Calculated properties

According to r²SCAN0, Au at the Ge position (Au_Ge) in ilmenite-type zinc metagermanate (on 1 of 8 sublattice sites) has a calculated widest gap near the Fermi level of 3.315 eV, a calculated gap between filled and empty levels of 3.315 eV, a net spin moment of the cell of 1 μB and a largest spin moment on one atom of 0.404 μB.
At the HSE06 level, Ga substituting for Zn in CdZnSeTe (Pmn21) (12.5% Ga) shows a calculated widest gap near the Fermi level of 0.862 eV and a calculated gap between filled and empty levels of 0.000 eV.
At the HSE06 level, Zr at the Ta position (Zr_Ta) in trirutile-type magnesium ditantalate (on 1 of 8 sublattice sites) shows a calculated widest gap near the Fermi level of 4.348 eV and a calculated gap between filled and empty levels of 0.000 eV. Measurements on undoped MgTa2O6 (P42/mnm) find a band gap of 4.28 eV (absorption edge in optical transmission).
At the DD-r²SCANH level, delafossite copper aluminum dioxide (R-3m, #166) shows a calculated widest gap near the Fermi level of 3.960 eV and a calculated gap between filled and empty levels of 3.960 eV.
According to r²SCAN+D3(BJ)+SOC, YScGa2N4 (P2/m) has a calculated widest gap near the Fermi level of 1.807 eV and a calculated gap between filled and empty levels of 1.807 eV.
According to LDA, the neutral Sn self-interstitial (Sn_i) in rhombohedral KNaSn2Cl6 (R3, #146) (periodic cell with 30 atoms) has a calculated widest gap near the Fermi level of 1.353 eV and a calculated gap between filled and empty levels of 1.353 eV.
According to CAM-B3LYP, W at the Re position (W_Re) in monoclinic LiBa2ReN4 (P2_1/m, #11) (on 1 of 4 sublattice sites) (remark: doubtful) has a calculated widest gap near the Fermi level of 4.147 eV.
At the HSE06 level, As at the Ti position (As_Ti) in rutile titanium(IV) oxide (P4_2/mnm, #136) (on 1 of 16 sublattice sites) shows a calculated widest gap near the Fermi level of 3.053 eV and a calculated gap between filled and empty levels of 0.000 eV. Measurements on undoped TiO2 (rutile, P42/mnm) find a band gap of 3.0 eV (bulk).